Simulation summary

r2SCAN predicts that a solid solution of 40 mol% GaAs in AlAs, Be-doped at a level of 10^19.3 cm⁻³, grown under hydrogen (10^−1 bar, 600 °C, anion share 0.5) and thermally annealed at 450 °C has a log₁₀ of the hole density in cm⁻³ of 19.30 and a solute supersaturation Δμ of -0.0523 eV. PBEsol predicts that α-scandium has a compression modulus of 57 GPa. When it is measured, the bulk modulus is 56.6 GPa (α, close-packed hexagonal, 300 K). rev-vdW-DF2 gives lanthanum scandium oxide [P6̄m2] (at a pressure of 6 GPa) a calculated band gap of 1.45 eV. When LaScO3 (Pnma) at ambient pressure is measured, the band gap is 6.0 eV (onset of optical conductivity). PBE gives Li₂SiN₂ [I4/mmm] (using the Li₂CN₂ cell parameters) a CBM effective mass of 0.42 m0.